With HSE06, we obtain for hexagonal ytterbium manganite in P6₃cm a computed smallest direct band-gap energy Eg,dir of 2.61 eV. When it is measured, the optical gap is 1.35 eV (powder, absorption edge). With HSE06, we obtain for K2MnBr4Cl2 in I4/mmm a computed smallest direct band-gap energy Eg,dir of 1.13 eV. With HSE06, we obtain for Bi₂WO₆ (BWO) in Pca2₁ a computed smallest direct band-gap energy Eg,dir of 3.31 eV. Calculations on Cs₂SiIBr₅ in I4mm with HSE06 yield a computed smallest direct band-gap energy Eg,dir of 2.06 eV, a computed Eg (with SOC) of 1.83 eV and a computed SOC-corrected minimum direct gap of 1.83 eV. Calculations on Ce₃ScO₄Br₄ in Amm2 with HSE06 yield a computed smallest direct band-gap energy Eg,dir of 3.41 eV. With HSE06, we obtain for Al2Ge2O7 in C2/c a computed smallest direct band-gap energy Eg,dir of 5.61 eV, a computed Eg (with SOC) of 5.61 eV, a density of 4.07 g cm⁻³ and a decomposition energy (negative if stable) of 12 meV atom⁻¹. Calculations on FeTeS in Pmn2₁ with r2SCAN yield a computed smallest direct band-gap energy Eg,dir of 0.93 eV and a computed Eg (with SOC) of 0.72 eV. Calculations on chalcopyrite copper aluminum sulfide with r2SCAN yield a computed smallest direct band-gap energy Eg,dir of 2.26 eV. In the lab, it shows a band gap of 3.5 eV (chalcopyrite, 298 K).